Simulation summary

Task: estimate the r²SCAN+rVV10 result for C7H7N3O2S [P-1].
Answer: energy spacing of the two uppermost valence bands 0.01 eV

Task: estimate the r²SCAN+rVV10 result for Bi2Se3/MoTe2 bilayer (remark: unreliable, as it has next to no gap).
Answer: binding energy per unit area 15.6 meV/Å^2, van der Waals gap 3.59 angstrom and interface dipole 0.149 eV

Task: estimate the r²SCAN result for the Ge3 Rh5(10-14) surface [R-3m, no. 166].
Answer: work function φ 4.8 eV

Q: What does CHGNet 0.3.0+D3(BJ) (machine-learned potential) give for cubic CaSiO3 perovskite [Pm-3m] (+4.5% biaxial strain in the (110) plane)?
A: The E_strained − E_unstrained is 50.30 meV atom⁻¹ and the avg. in-plane stress (+ = tension) is 18.73 GPa.

Q: What does r²SCAN give for Ni7Pt2Cu [P-1]?
A: The Fermi-level density of states is 0.83 per eV per atom.

Task: estimate the r²SCAN+rVV10 with HSE06 band edges result for Ni3S2(10-11) deposited on MgAl2Se4(0001) (remark: this method failed a lab check: a barrier's change between two metals on one substrate).
Answer: n-SBH 1.02 eV and p-SBH 0.934 eV

Q: What does r²SCAN with HSE06 band edges give for Mg on Al's site in α-AlF3 [R-3c] (remark: further charges may be stable)?
A: The zero-phonon transition energy for electron capture by the q = 0 defect is 7.34 eV, the Franck-Condon shift d_FC for capture of an electron by a center of charge 0 is 2.20 eV, the ⟨ħω⟩ (e⁻ capture, initial q = 0) is 57 meV, the Huang–Rhys factor S (lower bound, electron capture, q = 0) is 38.8, the classical ΔE_b for nonradiative electron capture at charge 0 is 3.01 eV and the emission peak energy for radiative electron capture in charge state 0 is 5.14 eV.

Task: estimate the r²SCAN result for Al1 C2 K1 O6 [R-3, no. 148].
Answer: single-axis rms displacement u_rms (K, 298 K) 0.115 angstrom, single-axis rms displacement u_rms (Al, 298 K) 0.078 angstrom, single-axis rms displacement u_rms (C, 298 K) 0.078 angstrom and single-axis rms displacement u_rms (O, 298 K) 0.094 angstrom

Task: estimate the r²SCAN+rVV10 result for Cl8 Ga2 Tl1 [C2/m, no. 12].
Answer: m* of holes at 18° from the a-axis 4.7 m₀, hole eff. mass (b direction) 7.3 m₀ and m_h* (18° from c*) 22 m₀

Q: What does r²SCAN+rVV10 with HSE06 band edges give for a missing Ge atom in Ge4 Se9 [Pca2_1, no. 29] (on the 4a site, fractional coordinates 0.17, 0.81, 0.92) (remark: further charges may be stable)?
A: The luminescence band width at 300 K for capture of a hole by the defect with charge -1 is 0.51 eV.

Task: estimate the r²SCAN result for Au2 Hf1 [I4/mmm, no. 139].
Answer: EFG asymmetry (Hf) 0.00

Q: What does r²SCAN+rVV10 give for Ba1 Li1 P1 [P6_3/mmc, no. 194]?
A: The ΔE_f is -1.1 eV per atom.

Task: estimate the r²SCAN+U result for Na2CoF4 [Pbam].
Answer: mean Bader charge on sodium atoms 0.90 e, mean Bader charge on cobalt atoms 1.52 e and mean Bader charge on fluorine atoms -0.83 e

Task: estimate the SevenNet-0 (machine-learned potential) result for Bi1 Ge2 Sb1 Se5 [Cm, no. 8].
Answer: average volume per atom 28 Å³/atom

Task: estimate the r²SCAN+D3(BJ) result for hafnium triselenide [P2_1/m, no. 11] ((001) plane strained biaxially by -1.5%).
Answer: average volume per atom 23 Å³/atom

Task: estimate the HSE result for MnNbS4 [C2/m].
Answer: computed energy band gap 0.0 eV

Q: What does r²SCAN give for manganese mononitride [Pmmn, no. 59]?
A: The d ln μ/d ln V of the magnetic moment μ is 0.53 and the inverse volume compressibility is 87.8 GPa.
When MnN (I4/mmm) is measured, the bulk modulus is 173 GPa (powder, X-ray diffraction in a diamond anvil cell).

Q: What does r²SCAN give for ScRuPdZn [Pmmm]?
A: The reflectance dip wavelength is 400 nm and the reflectance R(λ_dip) is 50 %.

Q: What does HSE give for Cu3 Fe2 Mg1 O8 [C2/m, no. 12] (temperature: 300) (remark: without scattering by spins)?
A: The BTE-calculated κ_latt in the direction of easiest heat flow at 300 K (DFT-HSE06) is 27.49 W/(m·K), the average lattice thermal conductivity without isotope scattering at 300 K from the Boltzmann transport equation using HSE06 is 25.14 W/(m·K), the phonon thermal conductivity along a at 300 K from the BTE with HSE06 force constants is 22.21 W/(m·K), the BTE-calculated LTC along the b axis at 300 K using HSE06 is 27.49 W/(m·K) and the κ_L along c at 300 K (HSE06, phonon BTE) is 24.65 W/(m·K).

Task: estimate the r²SCAN result for Ca8NiZn2 [C2/m].
Answer: elastic constant C46 -2.2 GPa

Task: estimate the r²SCAN+rVV10 result for Y8Bi3SbTe4 [R-3m].
Answer: unscreened free-electron (Drude) plasma energy 4.25 eV, energy of the lowest plasmon mode 1.28 eV, above-plasmon transparency window width 0.00 eV, total solar absorptance of an opaque surface 59 %, luminous transmittance T_lum for a 10 nm thin film 48 % and energy width ΔE of the hyperbolic window 0.00 eV

Task: estimate the PET-OMAD-S+D3(BJ) (machine-learned potential) result for ordered GaTe0.5Se0.5 [P-6m2, no. 187] (remark: without LO-TO splitting).
Answer: highest optical phonon frequency at Γ 297 1/cm

Task: estimate the r²SCAN result for manganese disilicide [Fddd, no. 70].
Answer: net magnetization 0.0 μB/atom

Task: estimate the r²SCAN result for ordered Mg0.2Cd0.8O [I-4, no. 82].
Answer: mean polar LO phonon energy 58 meV